Computed values

| formula | space group | system | experimental value | functional | remark | result |
|---|---|---|---|---|---|---|
| BaSi4O9 | P-6c2 | - | - | r²SCAN+D3(BJ)-ATM | - | calculated band gap 5.0 eV |
| Sn5GeSi4C2 | Cm | +2% biaxial strain in the (001) plane, other dimensions held | - | PET-MAD-S 1.6 (machine-learned potential) | - | lowest optical phonon at the zone centre (negative if imaginary) 65.89 cm⁻¹ |
| triclinic BaRuO4Cl | P-1 | - | - | DFT-r2SCAN | - | formation energy -1.6 eV/atom |
| amorphous Si62Ca26B12 oxynitride with 41% N | - | - | - | r²SCAN with HSE06's shift | a learned potential made the glass | calculated Tauc gap 5.209 eV; refractive index at 633 nm 1.758 |
| orthorhombic GeO | Pca21 | F_O center | - | DFT-HSE06 | further charges may be stable | transition level above valence band (+1/-1) 1.63 eV; transition level below conduction band (+1/-1) 1.08 eV |
| Fr2Th(AsO4)2 | I41/amd | - | - | DFT-r2SCAN | - | energy above hull 0.0 meV/atom; density 6.20 g/cm³; formation energy with spin-orbit coupling -2.263 eV/atom |
| triclinic C24H34N4NiS4 | P-1 | - | - | r²SCAN+rVV10 | - | electron mass (at 22° from [110]) 23 m_e |
| trigonal RbNaPtH6 | P312 | - | - | DFT-r2SCAN | - | energy above hull 69 meV/atom; cohesive energy 2.78 eV/atom; density 3.67 g/cm³; formation energy with spin-orbit coupling -0.389 eV/atom |
| PtSTe/MoSSe heterobilayer | - | - | - | HSE06 with r²SCAN's spin-orbit shift | - | calculated lower sheet's gap 1.94 eV; calculated upper sheet's gap 1.23 eV |
| Y3ZrZn2 | P4/mmm | - | - | DFT-r2SCAN | - | states at the Fermi level 0.92 per eV per atom |
| tetragonal FeAgAl2 | P4/mmm | - | - | DFT-r2SCAN | - | bulk modulus 120 GPa |
| tetragonal ZrNi6Al | P4/mmm | Cu_Ni center (next to 4 Al and 8 Ni), sublattice concentration 1/24 | - | DFT-HSE06 | - | substitution energy -0.2 eV |
| hexagonal WSe2 | P63/mmc | interstitial fluorine diffusion, bulk 2H, q=-1 | - | DFT-r2SCAN | r2SCAN's barrier changed by -0.10 eV from the smaller supercell to the larger, so it may not be converged in the cell's size | migration barrier (within the (0 0 1) plane) 1.36 eV; upper bound on the migration barrier (in all three dimensions) 3.80 eV |
| trigonal PbCdSnS3 | P3m1 | ε_biax = +1.5% in the (0001) plane, all other strains zero | - | DFT-r2SCAN | without LO-TO splitting | highest zone-center phonon 239 cm-1 |
| tetragonal MoPt4 | I4/mmm | - | - | DFT-HSE06 | - | volume 15 Å³/atom |
| triclinic SrTa4S8 | P-1 | - | - | r²SCAN+rVV10 | - | bulk modulus 65 GPa |
| triclinic CsPuH2Cl8 | P-1 | - | - | r²SCAN+rVV10 | - | distance to the next valence band of its spin 0.02 eV |
| Sc3RhGa2 | P4/mmm | - | - | DFT-r2SCAN | - | resistivity times mean free path along worst axis 20.5 ×10⁻¹⁶ Ω m² |
| rhombohedral RbSbO3 | R-3 | (0001) surface | - | r²SCAN+rVV10 | - | surface ionization energy 3.8 eV |
| trigonal TiPd2O6 | P-31m | - | - | MACE-MPA-0 (machine-learned potential) | - | lowest optical phonon at the zone centre (negative if imaginary) 166.5 cm⁻¹ |
| monoclinic MgUI6 | C2/c | - | - | r²SCAN+rVV10 | - | calculated band gap 0.9 eV |
| Sr2AcReO6 | P-1 | - | - | DFT-r2SCAN | - | hole mass (at 6° from [1−1−1]) 3.1 m_e; hole mass (at 6° from [1−11]) 5.9 m_e; hole mass (at 11° from [11−1]) 7.9 m_e |
| tetragonal Ca2RhAuN | P4/mmm | - | - | DFT-HSE06 | - | bulk modulus 85 GPa |
| trigonal PbMn2F6 | P-31m | - | - | DFT-PBEsol | without LO-TO splitting | highest zone-center phonon 407 cm-1 |
| orthorhombic ScAuGa2 | Cmcm | - | - | DFT-r2SCAN | - | interband ε2 (0.5 eV) 26; interband ε2 (0.75 eV) 21; interband ε2 (1 eV) 30; interband ε2 (1.25 eV) 31; interband ε2 (1.5 eV) 28; interband ε2 (2 eV) 27 |
| tetragonal CoTaO4 | I41md | without spin polarization | - | r²SCAN+U | - | calculated least direct gap 2.25 eV |
| cubic ordered Ge0.125Si0.875 | P-43m | Al_Ge center, Δμ at the growth limit of lowest defect ΔH_f | - | r²SCAN with HSE06 band edges | - | formation energy with Fermi level at valence band top (charge 0) 1.24 eV; formation energy with Fermi level at valence band top (charge -1) 1.29 eV |
| monoclinic ordered Ga0.4Al0.6N | C2/m | - | Ga0.4Al0.6N (alloy, P63mc): band gap 5.0 eV (film, 10 K, band-edge photoluminescence peak) | WC | - | calculated smallest direct gap 2.759 eV |
| cubic Ce2Pa2O7 | Fd-3m | - | - | DFT-r2SCAN | - | sizes of spin moments (with spin-orbit coupling, Ce) 0.91 μB; sizes of spin moments (with spin-orbit coupling, Pa) 0.16 μB |
| junction between ZnxCd1−xS (x = 0.875) and AlxGa1−xP (x = 0.9375), pseudomorphic on Zn0.875Cd0.125S(110) | - | - | - | HSE06 with spin–orbit coupling | - | hole barrier from the first layer into the second -0.688 eV; calculated first layer's gap 3.131 eV; calculated second layer's gap 2.187 eV |
| orthorhombic Hf8Co3Cu | C222 | - | - | DFT-r2SCAN | - | magnetic moment 0.1 μB/atom |
| AlPoBr | P21/c | at 600 K | - | r²SCAN+rVV10 | - | lattice thermal conductivity 0.51 W/(m K); isotopically pure lattice thermal conductivity 0.51 W/(m K); lattice thermal conductivity in 100 nm grains 0.46 W/(m K); lattice thermal diffusivity 0.42 mm²/s; isochoric heat capacity 1.21 MJ/(m³ K); heat capacity weighted anharmonic linewidth percent of frequency 5.1 |